DFT results

hafnium(IV) selenide (HfSe2) (P-3m1) by HSE06+D3 => calculated minimum direct energy gap 2.06 eV, calculated fundamental gap including spin–orbit effects 0.66 eV, crystal density 7.86 g/cc, decomposition energy (negative if stable) -169 meV per atom [measured: smallest direct gap = 2.02 eV (1T, reflectivity), band gap = 1.0 eV (295 K, scanning tunnelling spectroscopy), density = 7.46 g/cm³]
Zr2BiSb (R3m), -1.5% uniaxial strain along [0001] by DFT (PBEsol) => V/N 24.9 Å³/atom
HgZnSeS (R3m) by r²SCAN+rVV10 shifted to the HSE06 gap => calculated excess of the optical onset over the energy gap 0.04 eV, optical absorption edge at 10 μm⁻¹ (direct transitions only) 2.58 eV, absorption coefficient at 589 nm from direct transitions 7.2 per μm, limiting efficiency of a 0.5-micrometre-thick solar cell based on the direct absorption spectrum 31.5 %
carborundum (SiC) (P4_2/mnm), -1.6% biaxial strain in the (001) plane by r2SCAN meta-GGA => energy relative to the unstrained structure 8.681 meV per atom, average in-plane normal stress (+ tensile, − compressive) -8.134 GPa
sodium cyanide phase III, hole transport by r²SCAN + SOC => peak relaxation-time-normalized power factor at 300 K 12 ×10¹⁰ W/(m K² s), peak relaxation-time-normalized power factor at 600 K 28 ×10¹⁰ W/(m K² s), peak relaxation-time-normalized power factor at 900 K 39 ×10¹⁰ W/(m K² s)
Ba2MgZn3Ge4 (P-4m2) by r2SCAN meta-GGA => calculated bandgap energy 0.00 eV
Na2AgTlF6 (R3), at 2.5 GPa by DFT (PBEsol) => V/N 14.3 Å³/atom
BaRu2Sn2B (P4/mmm) by r2SCAN meta-GGA => V/N 20.5 Å³/atom
C36H20N10O10Pb2 (P-1) by r²SCAN+rVV10 => effective mass of electrons 4.80 mₑ
La3Rh4In7 (C2/m) by r2SCAN meta-GGA => occupation n_5d per La atom 2.1, band center ε_5d − E_F of occupied La states -2.34 eV, occupation n_4f per La atom 0.2, band center ε_4f − E_F of occupied La states -1.44 eV, occupation n_4d per Rh atom 8.5, band center ε_4d − E_F of occupied Rh states -2.04 eV
C17H11NO4 (P-1) by r²SCAN+rVV10 => occupation n_2p per N atom 3.5, band center ε_2p − E_VBM of occupied N states -5.18 eV
tetragonal potassium trifluoromanganate (I4/mcm), Cr substitutional on Mn, 1 in 8 by HSEsol (remark: doubtful) => calculated max. energy gap near E_F 3.280 eV